With an estimate of Ce³⁺'s light (r²SCAN+U ΔSCF and a learned potential's force constants), we obtain for monoclinic CaF8Gd4Li3Mg3NaO16Si4 (space group C2) an estimated Stokes shift for trivalent cerium of 0.38 eV and an estimated spectral width of each of the two luminescence bands of trivalent cerium at 300 K of 262 meV.

With an estimate of Ce³⁺'s light (r²SCAN+U ΔSCF and a learned potential's force constants), we obtain for tetragonal Ca2Cs7H11 (space group I4/mmm) an estimated Stokes shift for trivalent cerium of 0.24 eV and an estimated spectral width of each of the two luminescence bands of trivalent cerium at 300 K of 277 meV.

Calculations on Na3GdI6 (space group C2) with an estimate of Ce³⁺'s light (PBEsol ΔSCF and a learned potential's force constants) yield an estimated Stokes shift for trivalent cerium of 0.14 eV and an estimated spectral width of each of the two luminescence bands of trivalent cerium at 300 K of 144 meV.